Simulation summary

Task: estimate the HSE06+D3 result for gray antimony (Sb).
Answer: polycrystalline shear modulus G 39.2 GPa, E (polycrystalline average) 93.5 GPa, isotropic Poisson ratio ν 0.192, C11 121 GPa, C12 25.7 GPa and C13 29.9 GPa
When it is measured, the shear modulus is 20 GPa (trigonal), the Young's modulus is 78 GPa (293 K), the Poisson's ratio is 0.25 (α-As type), the C11 is 99.4 GPa (single crystal, 298 K), the C12 is 34.5 GPa (single crystal, 295 K) and the C13 is 29.2 GPa (single crystal, 295 K).

Task: estimate the BEEF-vdW result for lithium hydride (Fm-3m, No. 225).
Answer: polycrystalline shear modulus G 41.6 GPa, E (polycrystalline average) 90.3 GPa, isotropic Poisson ratio ν 0.0866, C11 77.6 GPa, C12 15.8 GPa and C13 15.8 GPa
In the lab, LiH (Fm-3m) shows a shear modulus of 35.6 GPa (polycrystal, 298 K, 7Li isotope, ultrasound), a Young's modulus of 79.3 GPa (polycrystal, 298 K, 7Li isotope, Voigt average of single-crystal constants, ultrasound), a Poisson's ratio of 0.08 (polycrystal, 298 K, 7Li isotope, ultrasound), a C11 of 63.6 GPa (single crystal, ultrasonic sound velocity) and a C12 of 14.76 GPa (single crystal, 298 K, natural Li isotopes, adiabatic).

Q: What does SCAN give for alpha-BiBO (C2, No. 5)?
A: The polycrystalline shear modulus G is 33.1 GPa, the E (polycrystalline average) is 82.2 GPa, the isotropic Poisson ratio ν is 0.243, the C11 is 225 GPa, the C12 is 64.8 GPa and the C13 is 71.8 GPa.

Task: estimate the rVV10 result for rutile TiO2 (P42/mnm).
Answer: polycrystalline shear modulus G 106 GPa, E (polycrystalline average) 272 GPa, isotropic Poisson ratio ν 0.286, C11 260 GPa, C12 184 GPa and C13 148 GPa
Experiment gives TiO2 (P42/mnm) a shear modulus of 108.1 GPa (rutile), a Young's modulus of 273 GPa (density 4200 kg/m3, read from graph), a Poisson's ratio of 0.29 (rutile, isotropic polycrystalline average), a C11 of 266 GPa (rutile, single crystal), a C12 of 176 GPa (rutile, single crystal, 293 K) and a C13 of 146 GPa.